Simulation summary

1. Nb2S [P4/nmm]: PBEsol+DMFT electronic heat capacity coefficient γ 5.901 mJ/(mol K²)
2. CoRh6Pd [C2/m]: r2SCAN meta-GGA energy above hull 53 meV/atom, cohesive energy 5.14 eV/atom, states at Fermi level 1.15 per eV per atom, unenhanced Sommerfeld coefficient 21.60 mJ/(mol K²), density 11.94 g/cm³
3. V2RhIr [Amm2]: r2SCAN meta-GGA energy above hull 0.0 meV/atom, cohesive energy 6.01 eV/atom, states at Fermi level 0.39 per eV per atom, unenhanced Sommerfeld coefficient 3.72 mJ/(mol K²), density 12.2 g/cm³, formation energy with spin-orbit coupling -0.531 eV/atom
4. CuAu2SbTe4 [I-42m], element: Te: r2SCAN+rVV10, harmonic, at constant volume harmonic heat capacity at 298 K by r2SCAN 194.4 J/(mol K)
5. Ir3RhBa2O12 [C2]: r2SCAN meta-GGA energy above hull 60 meV/atom, cohesive energy 4.98 eV/atom, states at Fermi level 0.49 per eV per atom, unenhanced Sommerfeld coefficient 20.9 mJ/(mol K²), density 7.71 g/cm³, formation energy with spin-orbit coupling -1.395 eV/atom
6. AgMg2Sc [Cmcm]: r2SCAN meta-GGA energy above hull 12 meV/atom, cohesive energy 2.72 eV/atom, states at Fermi level 0.67 per eV per atom, unenhanced Sommerfeld coefficient 6.32 mJ/(mol K²), density 3.94 g/cm³
7. Ga3RuFe2 [P4/mmm]: PBEsol+DMFT electronic heat capacity coefficient γ 37.740 mJ/(mol K²)
8. CrVN [P-31m]: PBEsol+DMFT electronic heat capacity coefficient γ 10.935 mJ/(mol K²)
9. Ni4Ti2ScGe4 [Immm]: r2SCAN meta-GGA energy above hull 29 meV/atom, cohesive energy 4.99 eV/atom, states at Fermi level 0.65 per eV per atom, unenhanced Sommerfeld coefficient 16.8 mJ/(mol K²), density 7.15 g/cm³
10. Al4Cu3Co [P4/mmm]: r2SCAN, harmonic, at constant volume harmonic heat capacity at 298 K by r2SCAN 179.2 J/(mol K)
11. cubic Laves phase Pt2Eu: r2SCAN meta-GGA energy above hull 0.0 meV/atom, cohesive energy 5.57 eV/atom, states at Fermi level 1.00 per eV per atom, unenhanced Sommerfeld coefficient 7.08 mJ/(mol K²), density 15.51 g/cm³, formation energy with spin-orbit coupling -1.042 eV/atom
12. Pt3Eu2Si5 [Ibam]: r2SCAN meta-GGA energy above hull 0.0 meV/atom, cohesive energy 5.43 eV/atom, states at Fermi level 0.42 per eV per atom, unenhanced Sommerfeld coefficient 10.0 mJ/(mol K²), density 9.73 g/cm³, formation energy with spin-orbit coupling -0.953 eV/atom
13. MnCuLa2Se5 [Cmc21]: r2SCAN meta-GGA energy above hull 41 meV/atom, cohesive energy 4.60 eV/atom, states at Fermi level 0.49 per eV per atom, unenhanced Sommerfeld coefficient 10.44 mJ/(mol K²), density 6.16 g/cm³
14. Sc6AgIn3 [P21/m]: r2SCAN meta-GGA energy above hull 66 meV/atom, cohesive energy 3.81 eV/atom, states at Fermi level 0.61 per eV per atom, unenhanced Sommerfeld coefficient 14.3 mJ/(mol K²), density 5.36 g/cm³
15. Au4TiMg(010) surface [Cmmm], film 8.6 angstroms in thickness: PBEsol+DMFT electronic heat capacity coefficient γ 14.448 mJ/(mol K²)
16. ZnCuRu2Sc4 [R-3m]: r2SCAN meta-GGA energy above hull 31 meV/atom, cohesive energy 4.75 eV/atom, states at Fermi level 0.58 per eV per atom, unenhanced Sommerfeld coefficient 10.88 mJ/(mol K²), density 6.29 g/cm³
17. Sn2VTi3N2 [P3m1]: r2SCAN meta-GGA energy above hull 67 meV/atom, cohesive energy 5.40 eV/atom, states at Fermi level 0.58 per eV per atom, unenhanced Sommerfeld coefficient 10.96 mJ/(mol K²), density 6.72 g/cm³, formation energy with spin-orbit coupling -1.042 eV/atom
18. SrMg2Pt2 [I4/mmm]: r2SCAN meta-GGA energy above hull 0.0 meV/atom, cohesive energy 4.17 eV/atom, states at Fermi level 0.36 per eV per atom, unenhanced Sommerfeld coefficient 4.30 mJ/(mol K²), density 8.10 g/cm³, formation energy with spin-orbit coupling -0.813 eV/atom
19. B2PAs [I-42d]: DFT (PBEsol) lowest optical phonon at the zone centre (negative if imaginary) 212.3 cm⁻¹, mean linear thermal expansion coefficient at 300 K 3.252 10⁻⁶/K, thermal expansion coefficient across the c axis at 300 K 3.285 10⁻⁶/K, thermal expansion coefficient along the c axis at 300 K 3.188 10⁻⁶/K, mean Grüneisen parameter at 300 K 0.718, heat capacity at constant pressure at 300 K 63.80 J/(mol K)
20. BiAs2 [C2/m]: r2SCAN+rVV10 energy above hull 61 meV/atom, cohesive energy 2.86 eV/atom, states at Fermi level 0.03 per eV per atom, unenhanced Sommerfeld coefficient 0.21 mJ/(mol K²), density 7.23 g/cm³, formation energy with spin-orbit coupling 0.064 eV/atom
21. Al2Rh4La3 [C2/m]: r2SCAN meta-GGA energy above hull 60 meV/atom, cohesive energy 5.38 eV/atom, states at Fermi level 0.53 per eV per atom, unenhanced Sommerfeld coefficient 11.34 mJ/(mol K²), density 7.66 g/cm³
22. stannite InZn2CuS4: r2SCAN, harmonic, at constant volume harmonic heat capacity at 298 K by r2SCAN 181.6 J/(mol K)
23. Fe2SrAs2 [I4/mmm]: r2SCAN meta-GGA energy above hull 0.0 meV/atom, cohesive energy 4.02 eV/atom, states at Fermi level 0.08 per eV per atom, unenhanced Sommerfeld coefficient 1.00 mJ/(mol K²), density 5.80 g/cm³ [lab value: Sommerfeld coefficient 6.5 mJ/(mol K²) (in the distorted spin-density-wave phase, at low temperatures, from the heat capacity, on a single crystal), density 6.098 g/cm³ (ThCr2Si2 type, single crystal, 250 K, single-crystal x-ray diffraction)]
24. Al2FeNiLa [P4/nmm]: PBEsol+DMFT electronic heat capacity coefficient γ 22.040 mJ/(mol K²)
25. Au2Sc5Sb [I4/mcm]: r2SCAN meta-GGA energy above hull 30 meV/atom, cohesive energy 4.49 eV/atom, states at Fermi level 0.89 per eV per atom, unenhanced Sommerfeld coefficient 16.88 mJ/(mol K²), density 7.03 g/cm³, formation energy with spin-orbit coupling -0.826 eV/atom
26. Sn3GaIn2 [Cmmm]: r2SCAN meta-GGA energy above hull 154 meV/atom, cohesive energy 2.75 eV/atom, states at Fermi level 0.48 per eV per atom, unenhanced Sommerfeld coefficient 6.84 mJ/(mol K²), density 7.09 g/cm³, formation energy with spin-orbit coupling 0.157 eV/atom
27. glassy Ti55Al27Nb18 (at.%): r2SCAN meta-GGA (remark: a learned potential made the glass; some cells are partly ordered) states at Fermi level 0.95 per eV per atom, bare Sommerfeld coefficient 2.6 ×10⁻⁴ k_B/K per atom
28. VRhSb [F-43m], at 2.5 GPa: PBEsol+DMFT electronic heat capacity coefficient γ 26.943 mJ/(mol K²)
29. Mg2BN2Cl [Pbca]: r2SCAN meta-GGA isochoric heat capacity (50 K) 17.4 J/(mol K), isochoric heat capacity (100 K) 47.4 J/(mol K), isochoric heat capacity (200 K) 87.0 J/(mol K), isochoric heat capacity (298 K) 107.4 J/(mol K), isochoric heat capacity (600 K) 132.0 J/(mol K), isochoric heat capacity (1000 K) 141.6 J/(mol K)
30. PdNbNO [P4/nmm], constrained to the NbNiNO lattice: PBEsol+DMFT (remark: doubtful: differences from other cells or methods may come from unequal k-meshes, smearings or other settings) electronic heat capacity coefficient γ 0.568 mJ/(mol K²)
31. MoPt [Pmma]: PBEsol+DMFT electronic heat capacity coefficient γ 4.048 mJ/(mol K²)
32. Ti2NiTe5 [Cmcm]: PET-MAD, harmonic, at constant volume, on a structure that the potential relaxed and DFT didn't harmonic heat capacity at 298 K by a learned potential 192.0 J/(mol K)